cubic ScHfCu2 (Fm-3m) by DFT (r2SCAN) => absorption cross section per unit volume of a small sphere in water from 400 to 700 nm 21 μm²/μm³, absorption cross section per unit volume of a small sphere in water from 700 to 1350 nm 8.2 μm²/μm³
trigonal Mo2SSe2Te (P3m1), (0001)-plane biaxial strain: +2% by rev-vdW-DF2 => computed minimum direct band gap 0.506 eV
orthorhombic ordered In0.125Al0.875As (Pmm2) by DFT-PBEsol => computed minimum direct band gap 1.243 eV
rhombohedral Zr2AlN(11-20) (R-3m), 6.4-Å-thick slab by DFT-PBEsol => DOS within ~0.2 eV of EF 0.628 states/eV per atom
NH4MgPO4·6H2O (Pmn21) by r²SCAN+rVV10 => O 2p PDOS per atom integrated over occupied states 5.1, centre of gravity of the occupied O 2p states with respect to the top of the valence band -3.03 eV
AcO(OH) (P21) by r²SCAN shifted to the HSE06 gap => direct optical absorption onset E_onset at 1 μm⁻¹ 5.33 eV, computed absorption onset energy minus bandgap 0.33 eV, direct optical absorption onset E_onset at 10 μm⁻¹ 6.46 eV, direct contribution to the absorption coefficient at 589 nm 0.00 per μm, photovoltaic efficiency limit of a 0.5 μm film from direct optical transitions 0.0 %
trigonal CdZrBr6 (P-31c) by a hybrid's calculation of manganese's light (HSE06 ΔSCF on r²SCAN+U's structure, scaled to measurement) => Mn²⁺ emission energy 1.908 eV
cubic FeAl2 (Fd-3m), Al_Fe⁰ center, in the aluminum-rich limit, using a cell of 24 atoms by SCAN+rVV10 (remark: doubtful: it includes the strain energy of another functional's geometry) => E_f 0.02 eV
rhombohedral Mg2InUS6 (R3) by hybrid DFT (HSE06) => computed bandgap 2.22 eV
trigonal SrHf2N3(0001) (P-3m1), a different cut by DFT (r2SCAN) => surface energy γ 1.86 J m-2
triclinic Zn12SbAs7O24 (P1) by DFT (r2SCAN) => longitudinal sound speed in the polycrystalline material 3.580 km/s, transverse elastic wave velocity in the polycrystal 1.985 km/s, Debye temperature derived from elastic moduli 263.6 K
cubic Au(111) on top of tetragonal CaWO4(112) by r²SCAN+rVV10 => shortest interatomic distance across the interface 2.32 Å, interface dipole potential 0.254 eV
GdFeO3-type BaZrS3, N_S center, Wyckoff site 4c, atomic coordinates 0.5, 0.25, 0.56 by r²SCAN+rVV10 with HSE06 band edges => (3+/2+) defect level above the top of the valence band 0.60 eV, (3+/2+) defect level below the bottom of the conduction band 1.21 eV, (2+/+) defect level above the top of the valence band 0.67 eV, (2+/+) defect level below the bottom of the conduction band 1.13 eV, (+/-) defect level above the top of the valence band 0.91 eV, (+/-) defect level below the bottom of the conduction band 0.90 eV
tetragonal PbS (I4/mmm) by r²SCAN+rVV10 => mean Bader charge on lead atoms 1.01 e, mean Bader charge on sulfur atoms -1.01 e
orthorhombic MgGaSiAs3 (P222_1) by r²SCAN+rVV10 => net spin moment 0.00 Bohr magnetons per atom
InGa3Te2S2 (P3m1) by r²SCAN+D3(BJ) (remark: without LO-TO splitting) => top zone-centre optical mode 303 cm^-1